DFT results

hexagonal Fe2P | r2SCAN | convex hull distance ΔE_hull: 19 meV atom⁻¹ | cohesive energy Ec: 4.54 eV atom⁻¹ | DOS at the Fermi level: 0.45 per eV per atom | bare linear specific-heat coefficient γb: 3.15 mJ/(mol K²) | mass density: 7.21 g/cc; vs measured: density = 6.8 g/cm³ (hexagonal, 298 K)
BaCu4Si2 (barium copper silicide) (space group #65) | r2SCAN | convex hull distance ΔE_hull: 79 meV atom⁻¹ | cohesive energy Ec: 4.03 eV atom⁻¹ | DOS at the Fermi level: 0.39 per eV per atom | bare linear specific-heat coefficient γb: 6.44 mJ/(mol K²) | mass density: 5.93 g/cc
Sc2NiSe (space group Cmcm) | r2SCAN | convex hull distance ΔE_hull: 40 meV atom⁻¹ | cohesive energy Ec: 4.93 eV atom⁻¹ | DOS at the Fermi level: 0.74 per eV per atom | bare linear specific-heat coefficient γb: 7.00 mJ/(mol K²) | mass density: 5.09 g/cc
WAl6Ge (space group Pm-3) | r2SCAN | convex hull distance ΔE_hull: 50 meV atom⁻¹ | cohesive energy Ec: 4.26 eV atom⁻¹ | DOS at the Fermi level: 0.31 per eV per atom | bare linear specific-heat coefficient γb: 5.84 mJ/(mol K²) | mass density: 5.57 g/cc | DFT+SOC formation energy: -0.078 eV atom⁻¹
Ge3Pt4SiSr2 (space group #115) | r2SCAN | convex hull distance ΔE_hull: 21 meV atom⁻¹ | cohesive energy Ec: 5.14 eV atom⁻¹ | DOS at the Fermi level: 0.41 per eV per atom | bare linear specific-heat coefficient γb: 9.6 mJ/(mol K²) | mass density: 10.3 g/cc | DFT+SOC formation energy: -0.854 eV atom⁻¹
La-Zr compound La7Zr (space group #225) | r2SCAN | convex hull distance ΔE_hull: 101 meV atom⁻¹ | cohesive energy Ec: 4.05 eV atom⁻¹ | DOS at the Fermi level: 1.60 per eV per atom | bare linear specific-heat coefficient γb: 30.16 mJ/(mol K²) | mass density: 6.37 g/cc
CP2Pu2Ru2 (space group #12) | r2SCAN | convex hull distance ΔE_hull: 0.0 meV atom⁻¹ | cohesive energy Ec: 5.69 eV atom⁻¹ | DOS at the Fermi level: 0.61 per eV per atom | bare linear specific-heat coefficient γb: 10.01 mJ/(mol K²) | mass density: 10.74 g/cc | DFT+SOC formation energy: -0.896 eV atom⁻¹
ZrFe3 (space group P63/mmc) | r2SCAN | convex hull distance ΔE_hull: 24 meV atom⁻¹ | cohesive energy Ec: 5.05 eV atom⁻¹ | DOS at the Fermi level: 0.50 per eV per atom | bare linear specific-heat coefficient γb: 4.72 mJ/(mol K²) | mass density: 7.51 g/cc
Re7B3 (rhenium boride) (space group #186) | r2SCAN | convex hull distance ΔE_hull: 12 meV atom⁻¹ | cohesive energy Ec: 7.38 eV atom⁻¹ | DOS at the Fermi level: 0.47 per eV per atom | bare linear specific-heat coefficient γb: 11.2 mJ/(mol K²) | mass density: 18.63 g/cc | DFT+SOC formation energy: -0.203 eV atom⁻¹; vs measured: Sommerfeld coefficient = 21.5 mJ/(mol K²) (from the heat capacity, on a polycrystal), density = 18.629 g/cm³ (X-ray)
TaMnB2 (tantalum manganese boride) (space group #62) | r2SCAN | convex hull distance ΔE_hull: 101 meV atom⁻¹ | cohesive energy Ec: 6.47 eV atom⁻¹ | DOS at the Fermi level: 0.36 per eV per atom | bare linear specific-heat coefficient γb: 3.36 mJ/(mol K²) | mass density: 10.96 g/cc | DFT+SOC formation energy: -0.574 eV atom⁻¹
Ru-Rh-Ga compound RuRh3Ga4 (space group #123) | r2SCAN | convex hull distance ΔE_hull: 0.0 meV atom⁻¹ | cohesive energy Ec: 4.92 eV atom⁻¹ | DOS at the Fermi level: 0.21 per eV per atom | bare linear specific-heat coefficient γb: 3.92 mJ/(mol K²) | mass density: 10.61 g/cc
ZrNi4Zn3 (space group Pmma) | r2SCAN | convex hull distance ΔE_hull: 51 meV atom⁻¹ | cohesive energy Ec: 3.89 eV atom⁻¹ | DOS at the Fermi level: 0.34 per eV per atom | bare linear specific-heat coefficient γb: 6.48 mJ/(mol K²) | mass density: 8.50 g/cc
FrEuZnTe3 (francium europium zinc telluride) (space group #63) | r2SCAN+rVV10 | convex hull distance ΔE_hull: 30 meV atom⁻¹ | DOS at the Fermi level: 0.52 per eV per atom | bare linear specific-heat coefficient γb: 7.32 mJ/(mol K²) | mass density: 6.04 g/cc | DFT+SOC formation energy: -1.177 eV atom⁻¹
TlPdSe (thallium palladium selenide) (space group #12) | r2SCAN+rVV10 | convex hull distance ΔE_hull: 37 meV atom⁻¹ | cohesive energy Ec: 3.54 eV atom⁻¹ | DOS at the Fermi level: 0.12 per eV per atom | bare linear specific-heat coefficient γb: 0.84 mJ/(mol K²) | mass density: 8.99 g/cc | DFT+SOC formation energy: -0.349 eV atom⁻¹
La-Y-Co compound La7YCo3 (space group #156) | r2SCAN | convex hull distance ΔE_hull: 110 meV atom⁻¹ | cohesive energy Ec: 4.12 eV atom⁻¹ | DOS at the Fermi level: 1.15 per eV per atom | bare linear specific-heat coefficient γb: 29.8 mJ/(mol K²) | mass density: 5.88 g/cc
YNi4As2 (yttrium nickel arsenide) (space group #136) | r2SCAN | convex hull distance ΔE_hull: 9 meV atom⁻¹ | cohesive energy Ec: 4.71 eV atom⁻¹ | DOS at the Fermi level: 0.73 per eV per atom | bare linear specific-heat coefficient γb: 12.11 mJ/(mol K²) | mass density: 8.10 g/cc
Y2MnNi4Ge3 (yttrium manganese nickel germanide) (space group #115) | r2SCAN | convex hull distance ΔE_hull: 26 meV atom⁻¹ | cohesive energy Ec: 4.81 eV atom⁻¹ | DOS at the Fermi level: 0.61 per eV per atom | bare linear specific-heat coefficient γb: 14.4 mJ/(mol K²) | mass density: 7.21 g/cc
IrPdGe2 (iridium palladium germanide) (space group #26) | r2SCAN | convex hull distance ΔE_hull: 0.0 meV atom⁻¹ | cohesive energy Ec: 5.16 eV atom⁻¹ | DOS at the Fermi level: 0.16 per eV per atom | bare linear specific-heat coefficient γb: 1.48 mJ/(mol K²) | mass density: 11.63 g/cc | DFT+SOC formation energy: -0.401 eV atom⁻¹
Ti2VC2 (titanium vanadium carbide) (space group #63) | r2SCAN | convex hull distance ΔE_hull: 115 meV atom⁻¹ | cohesive energy Ec: 6.58 eV atom⁻¹ | DOS at the Fermi level: 0.51 per eV per atom | bare linear specific-heat coefficient γb: 6.05 mJ/(mol K²) | mass density: 5.28 g/cc
Cu2CoGa (space group P4/mmm) | r2SCAN | convex hull distance ΔE_hull: 53 meV atom⁻¹ | cohesive energy Ec: 3.89 eV atom⁻¹ | DOS at the Fermi level: 0.23 per eV per atom | bare linear specific-heat coefficient γb: 2.20 mJ/(mol K²) | mass density: 8.83 g/cc
LaW8O24 (lanthanum tungsten oxide) (space group #139) | r2SCAN+U | convex hull distance ΔE_hull: 10 meV atom⁻¹ | DOS at the Fermi level: 0.13 per eV per atom | bare linear specific-heat coefficient γb: 10.6 mJ/(mol K²) | mass density: 7.39 g/cc | density of states at the Fermi energy including spin-orbit interaction: 0.14 per eV per atom
Y2MnC2 (space group Pnma) | r2SCAN | convex hull distance ΔE_hull: 24 meV atom⁻¹ | cohesive energy Ec: 5.72 eV atom⁻¹ | DOS at the Fermi level: 0.25 per eV per atom | bare linear specific-heat coefficient γb: 2.90 mJ/(mol K²) | mass density: 5.46 g/cc
Cs3LiHg2F9 (space group P-3m1) | r2SCAN | convex hull distance ΔE_hull: 17 meV atom⁻¹ | cohesive energy Ec: 3.15 eV atom⁻¹ | DOS at the Fermi level: 0.17 per eV per atom | bare linear specific-heat coefficient γb: 6.0 mJ/(mol K²) | mass density: 6.25 g/cc | DFT+SOC formation energy: -2.318 eV atom⁻¹
Y-Zr-Ru compound YZrRu2 (space group #123) | r2SCAN | convex hull distance ΔE_hull: 0.0 meV atom⁻¹ | cohesive energy Ec: 6.15 eV atom⁻¹ | DOS at the Fermi level: 0.38 per eV per atom | bare linear specific-heat coefficient γb: 3.56 mJ/(mol K²) | mass density: 8.63 g/cc